optB88-vdW gives L10 PtZn (space group P4/mmm) (at 7.5 GPa) a lowest zone-center optical phonon frequency (negative if imaginary) of 163.4 cm⁻¹.

PET-MAD-S 1.6 (machine-learned potential) gives NiB (space group Cmcm) (+3% biaxial strain in the (001) plane, other dimensions held) a lowest zone-center optical phonon frequency (negative if imaginary) of 157.7 cm⁻¹.

PET-OMat-S (machine-learned potential) gives NiWNbSi6 (space group #107) a lowest zone-center optical phonon frequency (negative if imaginary) of 72.24 cm⁻¹.

PET-OMat-S (machine-learned potential) gives AlNi2Ga (space group #225) a lowest zone-center optical phonon frequency (negative if imaginary) of 151.5 cm⁻¹.

DFT-PBEsol predicts that WGeTi (space group I4mm) has a lowest zone-center optical phonon frequency (negative if imaginary) of 175.5 cm⁻¹, a phonon contribution to the basal-plane electrical resistivity at 300 K of 51.25 uOhm cm, a c-axis ρe-ph at 300 K of 30.45 uOhm cm, an electron-phonon coupling constant λ of 0.384 and an electron mean free path at 300 K of 4.579 nm.

GFN1-xTB (tight binding) gives fluorite-type CoSi2 (space group Fm-3m) (+2% uniaxial strain along [110], other dimensions held) a lowest zone-center optical phonon frequency (negative if imaginary) of 278.2 cm⁻¹.

DFT-r2SCAN predicts that MoTi2CN2 (space group #139) has a lowest zone-center optical phonon frequency (negative if imaginary) of 156.2 cm⁻¹.

vdW-DF2 predicts that B32 GaLi (-3% biaxial strain in the (001) plane, other dimensions held) has a lowest zone-center optical phonon frequency (negative if imaginary) of 148.1 cm⁻¹.

MACE-MPA-0 (machine-learned potential) predicts that Ga7AlPAs7 (space group #8) has a lowest zone-center optical phonon frequency (negative if imaginary) of 51.21 cm⁻¹.

PET-OMAD-S (machine-learned potential) predicts that NaCl-type hafnium carbide (+1.5% uniaxial strain along [001]) has a lowest zone-center optical phonon frequency (negative if imaginary) of 348.5 cm⁻¹.

In experiments on unstrained NbB2 (AlB2 type, P6/mmm), the resistivity is 32 μΩ cm (298 K). In experiments on unstrained NbB2 (P6/mmm), the resistivity is 12 μΩ cm (293 K) and the electron–phonon coupling constant is 0.36 (polycrystal, by McMillan's formula, McMillan formula from calorimetric Tc and Debye temperature). DFT-r2SCAN gives AlB2-type NbB2 (space group P6/mmm) (+1% uniaxial strain along [0001]) a lowest zone-center optical phonon frequency (negative if imaginary) of 418.5 cm⁻¹, a phonon contribution to the basal-plane electrical resistivity at 300 K of 10.15 uOhm cm, a c-axis ρe-ph at 300 K of 10.44 uOhm cm, an electron-phonon coupling constant λ of 0.826 and an electron mean free path at 300 K of 6.303 nm.

DFT-PBEsol predicts that Al2BSb3 (space group #119) has a lowest zone-center optical phonon frequency (negative if imaginary) of 52.90 cm⁻¹.

DFT (LDA) predicts that ZnBeSeTe (space group #156) has a lowest zone-center optical phonon frequency (negative if imaginary) of 59.97 cm⁻¹.

MACE-MPA-0 (machine-learned potential) predicts that RuMo (space group R-3m) has a lowest zone-center optical phonon frequency (negative if imaginary) of 19.24 cm⁻¹.

SevenNet-l3i5 (machine-learned potential) predicts that CdHgZnTe3 (space group Imm2) has a lowest zone-center optical phonon frequency (negative if imaginary) of 27.35 cm⁻¹.

DFT-PBEsol gives NaAsSeTe (space group #160) a lowest zone-center optical phonon frequency (negative if imaginary) of 91.97 cm⁻¹.

DFT-PBEsol predicts that SnMg2SSe2 (space group #107) has a lowest zone-center optical phonon frequency (negative if imaginary) of -32.97 cm⁻¹.

DFT-PBEsol gives MgCdSSe (space group #156) a lowest zone-center optical phonon frequency (negative if imaginary) of 47.72 cm⁻¹, a directionally averaged lattice thermal conductivity κL at 300 K of 9.163 W/(m K), a κL perpendicular to c at 300 K of 9.372 W/(m K), a c-axis component of the lattice thermal conductivity tensor at 300 K of 8.744 W/(m K) and a mean κ_lat of the monoisotopic crystal at T = 300 K of 9.427 W/(m K).

DFT-r2SCAN predicts that Mo3WN4 (space group #187) has a lowest zone-center optical phonon frequency (negative if imaginary) of 108.8 cm⁻¹.

MACE-MPA-0 (machine-learned potential) gives InB2N2P (space group #156) a lowest zone-center optical phonon frequency (negative if imaginary) of 86.28 cm⁻¹.

DFT-PBEsol gives Ag4SeTe (space group #7) a lowest zone-center optical phonon frequency (negative if imaginary) of 33.27 cm⁻¹.

PET-OMat-S (machine-learned potential) predicts that TiGe3 (space group #139) (on the lattice of TiGa3) has a lowest zone-center optical phonon frequency (negative if imaginary) of 90.00 cm⁻¹.

DFT-PBE predicts that NbHfSi2 (space group #166) has a lowest zone-center optical phonon frequency (negative if imaginary) of 133.8 cm⁻¹.

DFT-PBEsol predicts that AlGaN2 (space group #156) has a lowest zone-center optical phonon frequency (negative if imaginary) of 181.2 cm⁻¹, a directionally averaged lattice thermal conductivity κL at 300 K of 169.6 W/(m K), a κL perpendicular to c at 300 K of 192.5 W/(m K), a c-axis component of the lattice thermal conductivity tensor at 300 K of 123.7 W/(m K) and a mean κ_lat of the monoisotopic crystal at T = 300 K of 181.6 W/(m K).